Computed values

Compound & Space group & System & Method & Remark & Static relative permittivity & lab value \\
\hline
CdZnSe2 & P3m1 & - & r2SCAN and r2SCAN+rVV10 & - & 9.6 & - \\
MnAg2F6 & #12 & - & r2SCAN+U and HSE06 & has imaginary modes & 6.5 & - \\
Nb4Sr5O15 & #165 & - & DFT (r2SCAN) & - & 64.5 & static permittivity = 40 (polycrystal, 93% dense, microwave resonator) \\
Ba2CoO6H6 & #14 & - & r2SCAN+U and HSE06 & - & 12.7 & - \\
Ti2CsCl7 & #13 & - & r2SCAN+U+rVV10 and HSE06 & - & 6.4 & - \\
MnZn2CaF8 & #82 & - & r2SCAN+U and HSE06 & - & 18.6 & - \\
Ti2CoO5 & #63 & - & r2SCAN+U and HSE06 & - & 21.4 & - \\
BN & #216 & +1% strain applied along the [001] axis & DFT (PBEsol) & - & 6.9 & unstrained BN (cubic, F-43m): static permittivity = 7.1 (300 K, IR reflectivity) \\
CeNaSe2 & #166 & - & r2SCAN+rVV10 and HSE06 & - & 12.5 & - \\
CdRb2GeS4 & #82 & in the K2CdGeS4 lattice & DFT (PBEsol) & - & 10.1 & - \\
ZnCd2Se3 & #44 & - & r2SCAN and r2SCAN+rVV10 & - & 9.8 & - \\
CaAl2O7B2 & #167 & - & DFT (r2SCAN) & - & 5.5 & - \\
In2BaSi3O10 & #11 & - & DFT (r2SCAN) & - & 9.5 & - \\
TaSb3O8 & Pc & - & DFT (r2SCAN) & - & 35.7 & - \\
MoY2O6 & #142 & - & DFT (r2SCAN) & - & 15.9 & - \\
Gd3BO3S3 & #2 & - & r2SCAN and PBEsol & - & 16.7 & - \\